Formula, Space group, Case, measured, Theory, Remark, Result
orthorhombic ordered In0.6Al0.4P0.6As0.4, Imm2, +1% biaxial strain in the (001) plane, -, WC, -, "energy relative to the unstrained cell 1.408 meV/atom; mean in-plane stress, positive in tension 0.898 GPa"
tetragonal Pd7Mn, I4/mmm, -, -, r2SCAN meta-GGA, doubtful, density of states within about 0.4 eV of the Fermi level 1.078 states/eV per atom
Ni2Rh2Al5Si3, Fmm2, -, -, PET-OMat-S (machine-learned potential), -, lowest optical phonon at the zone centre (negative if imaginary) 102.0 cm⁻¹
orthorhombic ZrAg2BaS4, I222, -, -, r2SCAN+rVV10, -, mean on site force constant (Ag) 64 N/m; mean on site force constant (Ba) 56 N/m; mean on site force constant (Zr) 262 N/m; mean on site force constant (S) 114 N/m
tetragonal SnAg3Ba (100) surface, I4mm, 5.0 Å film, -, HSE06 hybrid DFT, doubtful: it includes the strain energy of another functional's geometry, surface energy 0.6 J/m2
BSe, R3m, "sheet, 1 layer", -, HSE06+D3, -, cleavage energy 0.2 J/m2
Nb3Ge, Cmcm, -, Nb3Ge (Pm-3n): volume 17.25 Å³/atom (diffraction), r2SCAN+D3(BJ)-ATM, -, volume 17 Å³/atom
Mo2Pd9Cu, P4/mmm, -, -, r2SCAN meta-GGA, -, states at the Fermi level 0.53 per eV per atom
cubic Ni4MnY, F-43m, -, -, r2SCAN meta-GGA, -, states at the Fermi level per eV per atom of its element (Y 4d) 0.40; states at the Fermi level per eV per atom of its element (Mn 3d) 0.24; states at the Fermi level per eV per atom of its element (Ni 3d) 0.87
monoclinic ReK2Br2Cl4, C2/m, -, -, r2SCAN+rVV10, -, Neel temperature 21 K; mean field temperature 36 K; Curie Weiss temperature -83 K; magnon bandwidth 10 meV; fastest magnon speed 7.8 km/s; slowest magnon speed 1.3 km/s
molybdenite (molybdenum disulfide), P63/mmc, Cl incorporated on the S sublattice paired with a H interstitial (Cl_S–H_i), -, HSE06 hybrid DFT, -, binding energy (positive if they attract) (Cl_S(+1) + H_i(+1) → Cl_S–H_i(+2)) -0.18 eV; binding energy (positive if they attract) (Cl_S(0) + H_i(0) → Cl_S–H_i(0)) 0.54 eV; binding energy (positive if they attract) (Cl_S(0) + H_i(-1) → Cl_S–H_i(-1)) 0.55 eV
Cu2CdTiS4, P-42m, temperature: 300, -, "Boltzmann equation in PET-MAD, on a structure that the potential relaxed and DFT didn't", -, share of the lattice thermal conductivity that is tunnelling between modes at 300 K by the Boltzmann equation in a learned potential 5.76 %; share of the heat-carrying phonons' scattering that is by four-phonon collisions at 300 K by the Boltzmann equation in a learned potential 13.5 %; free path beyond which half of the heat is carried at 300 K by the Boltzmann equation in a learned potential 49.3 nm; lattice thermal conductivity along a at 300 K by the Boltzmann equation in a learned potential 2.44 W/(m K); lattice thermal conductivity along b at 300 K by the Boltzmann equation in a learned potential 2.44 W/(m K); lattice thermal conductivity along c at 300 K by the Boltzmann equation in a learned potential 1.11 W/(m K)